Q: What does r2SCAN+U give for F₆MnW (#148) (remark: has imaginary modes; without LO-TO splitting)?
A: The highest Γ-point phonon frequency is 636 1/cm.

Q: What does r²SCAN give for BaPtSn₂ (#166)?
A: The mean Bader effective charge QB of Ba is 1.24 e, the mean Bader effective charge QB of Pt is -1.31 e and the mean Bader effective charge QB of Sn is 0.03 e.

Q: What does r2SCAN+U give for B₂CeCrO₆ (#148) (at 300 K)?
A: The upper cut-off frequency enclosing 50% of the integrated spectral thermal conductivity κ(ω) for 100 nm grains is 87 1/cm and the upper cut-off frequency enclosing 90% of the integrated spectral thermal conductivity κ(ω) for 100 nm grains is 285 1/cm.

Q: What does r²SCAN give for a (0 1 2)-oriented AlPt₂ surface (#51)?
A: The surface energy γ is 1.76 J/m².

Task: estimate the r2SCAN+rVV10 result for silver(111)/bismuth niobate (010).
Answer: d_min (film–substrate) 2.95 Å and dipole-induced potential shift at the interface 0.960 eV

Task: estimate the r2SCAN with spin–orbit coupling result for hole carriers in orthorhombic inverse perovskite Ca₃OSi (#62) (remark: The undoped crystal's own electrons and holes change the coefficient by 10 μV/K or more up to 10¹⁸ per cm³ at 600 K and up to 10¹⁹ at 900 K, and the second set's often at heavier doping and lower temperature too. Those values hang on the gap, and on giving electrons and holes the same relaxation time. r2SCAN usually makes a gap too narrow. HSE06 gives these bands a gap of 0.62 eV).
Answer: maximum S²σ/τ at 600 K 23 ×10¹⁰ W/(m K² s) and maximum S²σ/τ at 900 K 40 ×10¹⁰ W/(m K² s)

Q: What does r²SCAN give for the 121Sb Mössbauer effect in CuInS₅Sb₂ (#36)?
A: The mean isomer shift δ with respect to InSb is -6.34 mm/s.

Q: What does r²SCAN give for Ba₂Mg₁₂Sn₇ (#147)?
A: The minimum magnesium–tin bond distance d_min is 2.86 Å and the minimum barium–tin bond distance d_min is 3.64 Å.

Task: estimate the r²SCAN result for Fe₈Hf₃Nb (#160).
Answer: electric field gradient Vzz at Nb -0.58 ×10²¹ V/m², asymmetry parameter of the electric field gradient at Nb 0.00, magnitude of CQ(Nb) 4.51 MHz and highest NQR transition frequency for Nb 0.752 MHz

Q: What does r²SCAN give for BPt₂Ta (#11)?
A: The magnetization M is 0.00 μB/atom.

Task: estimate the HSE06 result for Li4Ga3Si3O12Br (P-43n).
Answer: computed energy gap 5.61 eV

Task: estimate the r²SCAN result for Ca3Pd2Ag3 (P-62m).
Answer: minimum palladium–silver bond distance d_min 2.82 Å and minimum calcium–palladium bond distance d_min 2.98 Å

Q: What does LDA give for Ir5Cu (P4/mmm)?
A: The D(E) averaged from about 0.2 eV below to about 0.2 eV above EF is 0.893 states/eV per atom.

Q: What does r²SCAN give for Ca₃Cu₈Ga (#160)?
A: The electric field gradient Vzz at Ga is -0.28 ×10²¹ V/m², the asymmetry parameter of the electric field gradient at Ga is 0.00, the magnitude of CQ(Ga) is 1.15 MHz and the highest NQR transition frequency for Ga is 0.575 MHz.

Q: What does r²SCAN give for F₂FrLi (#15)?
A: The electron density-of-states effective mass is 0.41 m_0, the NC (300 K) is 6.7e+18 cm^-3, the energy distance from the lowest conduction band to the next is 1.37 eV, the valence-band hole effective mass is 6.2 m_0, the mdh* is 12 m_0 and the Nv at 300 K is 1e+21 cm^-3.

Q: What does r2SCAN+rVV10 shifted to the HSE06 gap give for Ba₄SnTe₅ (#79)?
A: The computed absorption edge offset above Eg is 0.30 eV, the energy at which direct absorption first reaches 10 per micrometre is 2.65 eV, the direct contribution to the absorption coefficient at 589 nm is 0.00 per μm and the ideal solar cell efficiency for a 0.5 μm thick absorber with direct absorption only is 9.8 %.

Task: estimate the r²SCAN result for N-phase NaNbO₃ (remark: without LO-TO splitting).
Answer: highest Γ-point phonon frequency 916 1/cm

Task: estimate the r²SCAN result for GaZn₂ (#227).
Answer: volume-normalised absorption cross-section of a small spherical particle in water over 400–700 nm 3.3 μm²/μm³ and volume-normalised absorption cross-section of a small spherical particle in water over 700–1350 nm 0.66 μm²/μm³

In experiments on LaMnSi2 (Cmcm), the saturation moment per atom is 0.45 μB (powder, 4.2 K, magnetisation extrapolated to infinite field).
Q: What does PBEsol give for LaMnSi₂ (#63) (remark: the magnetic order is undecided)?
A: The magnetization M is 0.46 μB/atom.

Q: What does r²SCAN give for Zn3OF4 (Cc)?
A: The pressure coefficient of the band gap dE_g/dP is 27.7 meV/GPa, the computed hydrostatic deformation potential of the gap (dE_g/dlnV) is -2.77 eV, the computed change in the smallest direct energy gap per unit volumetric strain is -3.08 eV and the bulk modulus −V(∂P/∂V) is 99.9 GPa.

Task: estimate the r2SCAN shifted to the HSE06 gap result for C₂N₁₀Sr₁₁ (#136).
Answer: computed absorption edge offset above Eg 0.48 eV, energy at which direct absorption first reaches 10 per micrometre 2.81 eV, direct contribution to the absorption coefficient at 589 nm 6.0 per μm and ideal solar cell efficiency for a 0.5 μm thick absorber with direct absorption only 19.2 %

Task: estimate the r2SCAN+rVV10 result for Bi₂Pd₆Sn (#107).
Answer: mean imaginary relative permittivity ε″ due to interband transitions in the 800–2500 nm range 56.4, spectrally averaged (700–1350 nm) volume-normalised absorption of a small nanosphere in water 3.5 μm² per μm³ and spectrally averaged (400–700 nm) volume-normalised absorption of a small nanosphere in water 18.2 μm² per μm³

Q: What does r2SCAN+rVV10 give for Hf₂Te₃ (#2)?
A: The plasma frequency is 1.91 eV, the RMS Fermi velocity is 2.87 ×10⁵ m/s, the ρλ is 41.4 ×10⁻¹⁶ Ω m², the ħω_p,min is 1.40 eV, the largest principal value of ωp is 2.23 eV and the figure of merit ρλ along the optimal transport axis is 30.9 ×10⁻¹⁶ Ω m².

Task: estimate the PET-OMat-S (machine-learned potential) result for FeLa₂O₆Sn (#148) (remark: not the ground state).
Answer: lowest Γ-point phonon frequency excluding acoustic modes (imaginary reported as negative) -33.05 1/cm

Task: estimate the r2SCAN+rVV10 result for BeI₄KNa (#11).
Answer: potassium 3p occupation number per atom 6.0, band center ε_3p − E_VBM of occupied K states -13.13 eV, iodine 5p occupation number per atom 5.4 and band center ε_5p − E_VBM of occupied I states -1.43 eV

Task: estimate the r²SCAN result for F₆LuNa₃ (#146).
Answer: computed lowest direct bandgap 6.405 eV

Task: estimate the r2SCAN+rVV10 result for NaVW2S6 (P63/mcm).
Answer: formation energy per atom -1.07 eV per atom

Task: estimate the r²SCAN result for Cu₃SSe₂TaTe (#8).
Answer: highest lattice vibrational frequency 410 1/cm, highest LO phonon frequency at Γ 410 1/cm, DOS-weighted average phonon frequency ωav 159 1/cm, equivalent Debye temperature for the first phonon frequency moment 305 K, largest frequency gap in the phonon band structure 116 1/cm and phonon zero-point energy EZP 29.6 meV atom⁻¹

Q: What does r2SCAN+rVV10 give for aluminum arsenide (100)/barium stannate (100), lattice match 3?
A: The work of separation (WoS) is 2.24 J/m², the d_min (film–substrate) is 1.82 Å and the dipole-induced potential shift at the interface is 1.68 eV.

Task: estimate the r2SCAN+U result for ClCuDyO₆Te₂ (#14).
Answer: Neel point ignoring 4f magnetism 2.6 K, magnetic ordering temperature in the mean-field approximation with 4f moments omitted 13 K and Weiss constant θ without 4f-electron moments -13 K

Task: estimate the r2SCAN+rVV10 result for K2PoCl8 (C2/m).
Answer: average Bader volume per K atom 21.5 Å³, average Bader volume per Po atom 18.5 Å³ and average Bader volume per Cl atom 33.5 Å³

Q: What does r²SCAN give for Cu₄O₃ (#141) (-0.8% biaxial strain in the (110) plane) (remark: doubtful: the average over energy may be far from the value at the Fermi level itself, and can even change the other way)?
A: The D(E) averaged from about 0.4 eV below to about 0.4 eV above EF is 0.172 states/eV per atom and the spin polarization P close to the Fermi level is -6.91 %.